Calculations on the rubidium lutetium manganese oxide Rb2LuMnO4 [P-1, no. 2] with r2SCAN+U+rVV10 yield a calculated minimum direct energy gap of 2.35 eV.
With DFT (PBEsol), we obtain for the titanium tantalum aluminum carbide TiTa3Al2C2 [P3m1, no. 156] a lowest zone-centre optic mode frequency (negative when imaginary) of 68.50 cm-1, a phonon-limited in-plane resistivity ρab at 300 K of 15.35 μΩ cm, a c-axis electron-phonon resistivity at 300 K of 63.45 μΩ cm, a λe-ph of 0.330 and an electronic mean free path at T = 300 K of 8.636 nm.
Calculations on CuAl2-type AgIn2 (under 4 GPa) with revPBE yield a D(E) averaged from about 0.2 eV below to about 0.2 eV above EF of 0.399 states/eV per atom.
Calculations on the calcium uranium fluoride CaUF6 [Amm2, no. 38] with r2SCAN+U (remark: the magnetic order is undecided) yield a maximum on-site magnetic moment of 1.65 μB, a saturation magnetization of 0.23 T and an energetic preference for ferromagnetism over the lowest-lying alternative ordering of 0.0 meV per magnetic atom.
With r2SCAN meta-GGA, we obtain for the Tm-Mn-Ga-Sn compound TmMn6Ga2Sn4 [P6/mmm, no. 191] (remark: 4f moments left out) a maximum on-site magnetic moment of 3.55 μB, a saturation magnetization of 0.00 T, a magnitude of the spin polarisation of the Fermi-level density of states of 0.0 % and an energetic preference for ferromagnetism over the lowest-lying alternative ordering of -4 meV per magnetic atom.
Calculations on the calcium nickel silicide CaNiSi3 [I4mm, no. 107] with r2SCAN meta-GGA yield a phonon-limited resistivity at 300 K along the most conductive direction (r2SCAN) of 16.31 μΩ cm, a r2SCAN electrical resistivity anisotropy ratio (max/min) of 1.65, a Ziman resistivity ρe-ph at T = 77 K of 1.97 μΩ cm, a r2SCAN phonon-limited TCR at 300 K of 0.40 % per K, a r2SCAN Drude scattering time τ at 300 K of 10.9 fs and a r2SCAN plasma frequency of 4.89 eV.
With r2SCAN+rVV10, we obtain for ScTe5 [Fmm2] a volumetric mass density of 5.45 g cm⁻³, a signed distance to the hull of all other phases (positive above) of 111 meV per atom, an E_coh of 3.28 eV per atom and a density of states at the Fermi energy of 0.33 per eV per atom.
Calculations on the Rb-Na-Bi compound RbNa2Bi [Fm-3m, no. 225] with an eight-band fit to HSE06 with spin-orbit coupling yield an effective Kane energy in the fit to HSE06's bands of 10.90 eV, a mass of the lowest empty band at Γ in the fit to HSE06's bands of 0.014 m₀ and a heavy holes' mass along [100] in the fit to HSE06's bands of 0.56 m₀.
Calculations on the barium bismuth copper selenide Ba2BiCuSe4 [Amm2, no. 38] with r2SCAN+rVV10 yield a formation energy of -1.35 eV per atom.
With PBE0@PBE, we obtain for a nanosheet of ordered Hf0.75Zr0.25SSe [P3m1, no. 156] (1 layer thick) a calculated bandgap energy of 2.21 eV.
Calculations on As4InLiSi2 [I-4, no. 82] with r2SCANh yield a formation energy of -0.34 eV per atom.
In the lab, K2PdC2 (P-3m1) shows an optical gap of 2.55 eV (at the absorption edge's inflection point, at an unstated temperature, by diffuse reflectance, on a powder). With HSE06@PBE, we obtain for the potassium palladium carbide K2PdC2 [P-3m1, no. 164] (+1% axial strain in the [0001] direction) a calculated bandgap energy of 2.39 eV.
Calculations on the iron molybdenum oxide Fe15MoO24 [P1, no. 1] with r2SCAN+U yield a volumetric mass density of 5.04 g cm⁻³ and a signed distance to the hull of all other phases (positive above) of 55 meV per atom.
With Boltzmann equation in PET-MAD, on a structure that the potential relaxed and DFT didn't, we obtain for the potassium lanthanum palladium oxide KLaPdO3 [C2/m, no. 12] (temperature: 300) a relative coherence contribution to the lattice thermal conductivity at 300 K (BTE, machine-learned potential) of 7 %, a 4ph share of the total scattering rate of heat-carrying phonons at 300 K (phonon BTE with an ML potential) of 8 % and a phonon mean free path at which the normalized cumulative κL reaches 0.5 (BTE with an MLFF, T = 300 K) of 27.3 nm.
As measured, AsSc (Fm-3m) has a volume of 20.39 Å³/atom (diffraction). Calculations on rock salt AsSc with DFT (PBE) yield a volume of 20.7 Å^3/atom.
With DFT (PBE), we obtain for HgUSe [I4/mmm] a volumetric mass density of 11.77 g cm⁻³, a signed distance to the hull of all other phases (positive above) of 104 meV per atom, an E_coh of 3.59 eV per atom and a density of states at the Fermi energy of 2.07 per eV per atom.